crystal  symmetry  functional  result  expt.
Co$_2$(CN$_2$)$_3$  R-3c  DFT-HSE06  calculated least direct gap 2.61 eV  -
MoOCl4  I4  DFT-HSE06  calculated least direct gap 2.32 eV  -
RbKPdO$_2$  Imm2  DFT-HSE06  calculated least direct gap 3.38 eV  -
K$_2$UZrO$_6$  Fm-3m  DFT-HSE06  calculated least direct gap 3.87 eV  -
SbSI  C2/m  r2SCAN+D4  calculated least direct gap 1.80 eV  SbSI (phase not stated): smallest direct gap = 2.03 eV (thermoabsorption)
monoclinic wolframite ScNbO$_4$  -  r2SCANh  calculated least direct gap 4.97 eV; density 4.84 g/cm³; energy above competing phases -58 meV/atom  band gap = 4.8 eV (monoclinic wolframite-type, powder, UV-vis diffuse reflectance)
SnS$_2$  Pnnm  DFT-HSE06  calculated least direct gap 1.00 eV  SnS2 (P-3m1): smallest direct gap = 2.88 eV (optical measurement)
CoSeCl  C2/m  DFT-HSE06  calculated least direct gap 2.43 eV  -